DFT results

Task: estimate the MACE-MPA-0 (machine-learned potential) result for Ag1 Br6 Cs2 Y1 (No. 225).
Answer: volume 37.2 Å³/atom

Q: What does r2SCAN+rVV10 give for SrN4 (I41/amd)?
A: The volume is 18.3 Å³/atom.

Task: estimate the DFT-r2SCAN result for Au2 La1 Sn2 (No. 139).
Answer: volume 24.5 Å³/atom

Task: estimate the MACE-MPA-0+D3(BJ) (machine-learned potential) result for As1 F4 (No. 1) (4.5 GPa).
Answer: volume 12.7 Å³/atom

Task: estimate the DFT-r2SCAN result for Ba2 O11 P2 Te1 Zn2 (No. 14).
Answer: volume 14.9 Å³/atom

Q: What does TM give for Cd3 Pu1 (No. 221) (remark: not the ground state)?
A: The volume is 23.9 Å³/atom.

Q: What does DFT-HSE06 give for GaN (gallium nitride)?
A: The volume is 11.4 Å³/atom.
Experiment gives it a volume of 11.52 Å³/atom (diffraction).

Task: estimate the r2SCAN+rVV10 result for F2 La1 O4 Re1 (No. 14).
Answer: volume 13.7 Å³/atom

Q: What does PET-OMat-S (machine-learned potential) give for Al1 As2 In6 P5 (No. 160)?
A: The volume is 26.4 Å³/atom.

Q: What does DFT-r2SCAN give for Ca2 Cu1 Ga1 (No. 225)?
A: The volume is 23.2 Å³/atom.

Q: What does DFT-r2SCAN give for As1 S2 Y3 (No. 164)?
A: The volume is 22.3 Å³/atom.

Q: What does DFT-r2SCAN give for Ge1 O8 Rb2 Se2 (No. 166)?
A: The volume is 15.5 Å³/atom.